PET-OMAD-S (machine-learned potential) run on MoTaW2 (P4/mmm) finished: mean atomic volume = 16 Å³ per atom
r²SCAN run on ScAlCO (#156) finished: mean atomic volume = 12 Å³ per atom [measured: ScAlCO (R-3m): volume 11.55 Å³/atom (293 K, diffraction)]
PBE run on LiCo3B2 (#191) finished: mean atomic volume = 10 Å³ per atom
r2SCAN+rVV10 run on TcCo3P2 (Pmc21) finished: mean atomic volume = 11 Å³ per atom
r²SCAN run on RaSrAt4 (#6) finished: mean atomic volume = 52 Å³ per atom
r2SCAN+rVV10 run on YAuSe2 (#166) finished: mean atomic volume = 30 Å³ per atom
HSE06 run on antiperovskite rubidium auride oxide (#221) finished: mean atomic volume = 34 Å³ per atom [measured: volume 33.29 Å³/atom (diffraction)]
r²SCAN run on CaYPd2 (#225) finished: mean atomic volume = 21 Å³ per atom